{"formula": "Hf2 Zn3", "sg": "#139", "xc": "r2SCAN", "shear modulus [GPa]": 49, "Young's modulus [GPa]": 128}
{"formula": "Ac1 S1 Se1", "sg": "#62", "xc": "r2SCAN", "shear modulus [GPa]": 39, "Young's modulus [GPa]": 97}
{"formula": "Hf3 N4 Sc1", "sg": "#221", "xc": "r2SCAN", "shear modulus [GPa]": 184, "Young's modulus [GPa]": 449}
{"formula": "Ag3 Cr8 Mn1 S16", "sg": "#160", "xc": "r2SCAN", "shear modulus [GPa]": 24.5, "Young's modulus [GPa]": 67.3, "Poisson ratio": 0.37, "density [g/cm³]": 4.17, "hydrostatic bulk modulus [GPa]": 87.5, "universal anisotropy index": 0.30}
{"formula": "As1 Cu1 Na2 S2 Se2", "sg": "#5", "xc": "r2SCAN", "shear modulus [GPa]": 12, "Young's modulus [GPa]": 31}
{"formula": "N4 Ni1 Th4", "sg": "#139", "xc": "r2SCAN", "shear modulus [GPa]": 81, "Young's modulus [GPa]": 209}
{"formula": "Ba2 Ir3 O8", "sg": "#12", "xc": "r2SCAN+rVV10", "shear modulus [GPa]": 21, "Young's modulus [GPa]": 60}
{"formula": "Cu1 Ga1 Sr1", "sg": "#198", "xc": "r2SCAN", "shear modulus [GPa]": 17.7, "Young's modulus [GPa]": 47.7, "Poisson ratio": 0.35, "density [g/cm³]": 5.19, "hydrostatic bulk modulus [GPa]": 51.8, "universal anisotropy index": 0.71}
{"formula": "La2O3", "sg": "R-3c", "xc": "r2SCAN", "shear modulus [GPa]": 41.6, "Young's modulus [GPa]": 110, "Poisson ratio": 0.33, "density [g/cm³]": 6.14, "hydrostatic bulk modulus [GPa]": 95.7, "universal anisotropy index": 0.48, "measured": "La2O3 (P-3m1): density 6500 kg/m³, or 6.5 g/cm³, bulk modulus 113 GPa (powder, high-pressure equation of state)"}
{"formula": "Ag1 Cu1 Se2", "sg": "#12", "xc": "r2SCAN+rVV10", "shear modulus [GPa]": 13, "Young's modulus [GPa]": 35}
{"formula": "Mg2 Rh1", "sg": "#139", "xc": "r2SCAN", "shear modulus [GPa]": 47.0, "Young's modulus [GPa]": 116, "Poisson ratio": 0.23, "density [g/cm³]": 4.97, "hydrostatic bulk modulus [GPa]": 63.5, "universal anisotropy index": 2.0}
{"formula": "C4H6CdO2S4", "sg": "#15", "xc": "r2SCAN+rVV10", "shear modulus [GPa]": 9.8, "Young's modulus [GPa]": 24.8, "Poisson ratio": 0.26, "density [g/cm³]": 2.47, "hydrostatic bulk modulus [GPa]": 16.9, "universal anisotropy index": 0.81}
{"formula": "BaTb2Te4", "sg": "Pnma", "xc": "r2SCAN+rVV10", "shear modulus [GPa]": 22.5, "Young's modulus [GPa]": 57.8, "Poisson ratio": 0.28, "density [g/cm³]": 6.46, "hydrostatic bulk modulus [GPa]": 44.1, "universal anisotropy index": 0.12}
{"formula": "Ga1 Mg2 P2 Ru5", "sg": "#127", "xc": "r2SCAN", "shear modulus [GPa]": 94.5, "Young's modulus [GPa]": 243, "Poisson ratio": 0.29, "density [g/cm³]": 7.99, "hydrostatic bulk modulus [GPa]": 189, "universal anisotropy index": 0.09}
{"formula": "Sr2YVO6", "sg": "C2/m", "xc": "r2SCAN", "shear modulus [GPa]": 57.8, "Young's modulus [GPa]": 154, "Poisson ratio": 0.33, "density [g/cm³]": 5.17, "hydrostatic bulk modulus [GPa]": 154, "universal anisotropy index": 0.99}
{"formula": "Ca1 Ir1 La1 O6", "sg": "#163", "xc": "r2SCAN", "shear modulus [GPa]": 41.4, "Young's modulus [GPa]": 110, "Poisson ratio": 0.33, "density [g/cm³]": 5.90, "hydrostatic bulk modulus [GPa]": 102, "universal anisotropy index": 0.85}
{"formula": "rhombohedral praseodymium orthoaluminate", "xc": "r2SCAN", "shear modulus [GPa]": 124, "Young's modulus [GPa]": 310}
{"formula": "Ba5SnGe2", "sg": "I4/mcm", "xc": "r2SCAN", "shear modulus [GPa]": 16.3, "Young's modulus [GPa]": 40.4, "Poisson ratio": 0.24, "density [g/cm³]": 4.91, "hydrostatic bulk modulus [GPa]": 25.4, "universal anisotropy index": 0.23}
{"formula": "Ba1 Ir1 O5 Sr2", "sg": "#71", "xc": "r2SCAN", "shear modulus [GPa]": 61.4, "Young's modulus [GPa]": 158, "Poisson ratio": 0.29, "density [g/cm³]": 7.10, "hydrostatic bulk modulus [GPa]": 122, "universal anisotropy index": 1.1}
{"formula": "Cu4 Hf1 Pd1", "sg": "#216", "xc": "r2SCAN", "shear modulus [GPa]": 69.3, "Young's modulus [GPa]": 184, "Poisson ratio": 0.32, "density [g/cm³]": 11.2, "hydrostatic bulk modulus [GPa]": 175, "universal anisotropy index": 0.01}
{"formula": "ordered Ba0.25Ca0.75Se", "sg": "#194", "xc": "r2SCAN+rVV10", "shear modulus [GPa]": 31.5, "Young's modulus [GPa]": 78.0, "Poisson ratio": 0.24, "density [g/cm³]": 4.25, "hydrostatic bulk modulus [GPa]": 49.4, "universal anisotropy index": 0.12}
{"formula": "Ag2 Ru1 V1", "sg": "#129", "xc": "r2SCAN", "shear modulus [GPa]": 58.4, "Young's modulus [GPa]": 154, "Poisson ratio": 0.32, "density [g/cm³]": 9.89, "hydrostatic bulk modulus [GPa]": 140, "universal anisotropy index": 0.53}
{"formula": "CoP2", "sg": "P21/c", "xc": "r2SCAN", "shear modulus [GPa]": 138, "Young's modulus [GPa]": 328, "Poisson ratio": 0.19, "density [g/cm³]": 5.18, "hydrostatic bulk modulus [GPa]": 174, "universal anisotropy index": 0.69, "measured": "density 5.08 g/cm³ (monoclinic, 300 K)"}
{"formula": "NiCu2Zn", "sg": "P4/mmm", "xc": "r2SCAN", "shear modulus [GPa]": 70, "Young's modulus [GPa]": 184}
{"formula": "Ge1 La1 Ru2 Si1", "sg": "#107", "xc": "r2SCAN", "shear modulus [GPa]": 72.7, "Young's modulus [GPa]": 183, "Poisson ratio": 0.26, "density [g/cm³]": 8.01, "hydrostatic bulk modulus [GPa]": 121, "universal anisotropy index": 0.32}
{"formula": "Dy3Er2S6", "sg": "C2/m", "xc": "r2SCAN", "shear modulus [GPa]": 53, "Young's modulus [GPa]": 130}
{"formula": "Co1 Pt1 Zr4", "sg": "#124", "xc": "r2SCAN", "shear modulus [GPa]": 32.6, "Young's modulus [GPa]": 89.4, "Poisson ratio": 0.37, "density [g/cm³]": 8.88, "hydrostatic bulk modulus [GPa]": 114, "universal anisotropy index": 1.0}
{"formula": "Hf2CrPd", "sg": "P4/mmm", "xc": "r2SCAN", "shear modulus [GPa]": 50.7, "Young's modulus [GPa]": 135, "Poisson ratio": 0.33, "density [g/cm³]": 12.3, "hydrostatic bulk modulus [GPa]": 127, "universal anisotropy index": 0.98}
{"formula": "Al10 Ca1 Os2", "sg": "#63", "xc": "r2SCAN", "shear modulus [GPa]": 76, "Young's modulus [GPa]": 188}
{"formula": "Nb12 Sb1 Sn3", "sg": "#47", "xc": "r2SCAN", "shear modulus [GPa]": 46, "Young's modulus [GPa]": 126}
{"formula": "KVO2(HPO4)", "sg": "Pbca", "xc": "r2SCAN", "shear modulus [GPa]": 16.0, "Young's modulus [GPa]": 41.1, "Poisson ratio": 0.28, "density [g/cm³]": 2.78, "hydrostatic bulk modulus [GPa]": 28.5, "universal anisotropy index": 0.80}
{"formula": "FeCoSn4", "sg": "I422", "xc": "r2SCAN", "shear modulus [GPa]": 52.2, "Young's modulus [GPa]": 129, "Poisson ratio": 0.24, "density [g/cm³]": 8.58, "hydrostatic bulk modulus [GPa]": 81.7, "universal anisotropy index": 0.34}